MgHfNi₂H₆ (Amm2, no. 38) by DFT-r2SCAN (remark: the magnetic order is undecided) → total magnetic moment per atom 0.06 μ_B/atom
Eu2InAlS5 (Cm) by r²SCAN+rVV10 (remark: the magnetic order is undecided) → total magnetic moment per atom 1.55 μ_B/atom
alpha-vanadium pentoxide by r²SCAN+rVV10 → volume 12.3 Å^3/atom [experiment: volume = 12.80 Å³/atom (292 K, diffraction)]
Heusler LiNi₂Ge by DFT-PBE → crystal density 7.13 g/cc, energy of cohesion 4.07 eV per atom, total DOS at the Fermi energy 0.62 per eV per atom
CaReH₈ (Cm, no. 8) by DFT-r2SCAN → crystal density 4.59 g/cc, energy of cohesion 3.02 eV per atom, total DOS at the Fermi energy 0.084 per eV per atom
ScNbB₄ (P6/mmm, no. 191) by DFT-r2SCAN → line resistivity at 8 nm linewidth and 300 K (square cross-section, r2SCAN) 24.2 μΩ cm
SiGe (I-4m2), 3 + 3 superlattice by DFT-PBE → crystal density 3.807 g/cc, mean NN distance 2.413 angstrom, a 3.964 angstrom, c 16.77 angstrom, Si–neighbour distance averaged over the 4 closest atoms 2.401 angstrom, Ge–neighbour distance averaged over the 4 closest atoms 2.450 angstrom
1T-niobium disulfide by r²SCAN+rVV10 → volume 19.4 Å^3/atom
A-lanthanum oxide, uniaxially strained by -3.6% along [0001], zero transverse strain by WC (remark: doubtful) → hole effective mass (harmonic mean over directions) 1.661 m_0
Ca₂Tl₅N (P3̄m1, no. 164) by PET-MAD, harmonic, on a structure that the potential relaxed and DFT didn't → lowest Γ-point optical phonon frequency from a machine-learned potential (negative if imaginary) -3 cm-1, highest Γ-point phonon frequency without LO-TO splitting (machine-learning potential) 423 cm-1, MLIP-predicted frequency of the softest cell-doubling mode (negative for an unstable mode) -9 cm-1, largest imaginary phonon frequency from a machine-learning potential (given as negative, 0 if none) -9 cm-1, maximum phonon frequency (machine-learning potential) 476 cm-1
AlB2-type vanadium diboride, uniaxial strain ∥ [112̄0]: -0.75% by PET-OMAD-S (machine-learned potential) → min. optical phonon freq. at Γ (imag. as negative) 463.1 cm-1
Cd₂FeO₄ (C2/c, no. 15) by r²SCAN+U → E_form -1.28 eV per atom
BaMn2GeAs (P4/mmm) by DFT-PBE → total magnetic moment per atom 0.00 μ_B/atom
Ti₂AsTe₂ (R3̄m, no. 166) by rev-vdW-DF2 → E_form -0.82 eV per atom
AgTa(BO₃)₂ (R3̄, no. 148) by DFT-r2SCAN → crystal density 6.00 g/cc, energy above the lowest-energy combination of other phases 40 meV/atom, energy of cohesion 6.42 eV per atom
Sr₂NiIrO₆ (I4/m, no. 87) by DFT-r2SCAN → crystal density 7.18 g/cc, energy of cohesion 5.17 eV per atom
Pb₅CuF₁₂ (Amm2, no. 38) by DFT-r2SCAN → maximum on-site magnetic moment 0.75 μ_B, net magnetization 0.00 T, energy of the lowest non-ferromagnetic order relative to the ferromagnetic state -5 meV per magnetic atom
Mo₂IrB₂ (Pnnm, no. 58), NSP calculation by DFT-r2SCAN → E_form -0.43 eV per atom
Ag (Fm-3m) by DFT-r2SCAN → electron-phonon resistivity at 300 K 1.8 μΩ cm [experiment: resistivity = 1.61 μΩ cm (fcc, 298 K)]
KGe₂I₅ (I4/mcm, no. 140) by r²SCAN+rVV10 → maximum eigenvalue of the hole effective-mass tensor 2.78 m_0, energy separation to the next band at the valence band maximum 0.26 eV, smallest vertical gap to the next band up among states near the conduction band edge 0.70 eV, smallest separation ΔE_min to the next band for near-edge hole states 0.01 eV
Ti6HCl12 (R-3), double counting: following, kelvin: 600 by PBEsol+DMFT at 600 K, paramagnetic → band gap of the paramagnetic state from DMFT 0.0 eV, DMFT mass enhancement 1.4, DMFT electronic specific heat coefficient per formula unit 87.1 mJ/(mol K²), largest long-lived local moment along one axis in paramagnetic DMFT 0.4 μ_B, maximum DMFT instantaneous local moment √⟨m_z²⟩ 1.51 μ_B
r-boron nitride, 2D slab, thickness of 3 layers by vdW-DF2 → energy of cleavage 0.45 J/m2
ZnMnF₆ (R3̄, no. 148) by r²SCAN+U → calculated minimum vertical gap between the valence and conduction bands 3.18 eV
GaAl₂ (Immm, no. 71) by DFT-PBE → average DOS within approximately ±0.2 eV of the Fermi level 0.400 states/eV per atom
RbBiSe₂ (R3̄m, no. 166) by DFT-HSE06 → calculated band gap 1.71 eV
GaInBP₃ (P3m1, no. 156) by PET-OMat-S (machine-learned potential) → min. optical phonon freq. at Γ (imag. as negative) 59.75 cm-1, average lattice thermal conductivity at 300 K 7.190 W m-1 K-1, κ_L (⊥ c, 300 K) 6.961 W m-1 K-1, lattice thermal conductivity in the c direction at 300 K 7.650 W m-1 K-1, average lattice thermal conductivity of the isotopically pure crystal at 300 K 7.240 W m-1 K-1
Ra₂MgCl₆ (I4/m, no. 87) by r²SCAN+rVV10 → E_form -2.72 eV per atom
CsIn(OH)4 (C2) by DFT-r2SCAN → ε_s 8.7
SrWN₃ (P1, no. 1) by DFT-PBEsol → volume 14.1 Å^3/atom
LiCuH₃ (Pm3̄m, no. 221) by DFT-r2SCAN → logarithmic moment ω_log of the Eliashberg spectral function at the r2SCAN level 58.1 meV, r2SCAN London penetration depth λ_L in the clean limit 40 nm, ξ_clean (r²SCAN) 43 nm, r2SCAN superconducting gap anisotropy on the Fermi surface 20 %, electron–phonon coupling constant times mean square phonon energy in r2SCAN 5755 meV²
Lu₂(BO₃)F₃ (R32, no. 155) by DFT-r2SCAN → volume 12.8 Å^3/atom
Nb₂ReAl (Fm3̄m, no. 225), wavelength: 633, thickness: 10 by PBEsol, for the best-conducting or the mean polarisation → ħω_p of the lowest plasmon (most conductive polarisation or polarisation average) 19.83 eV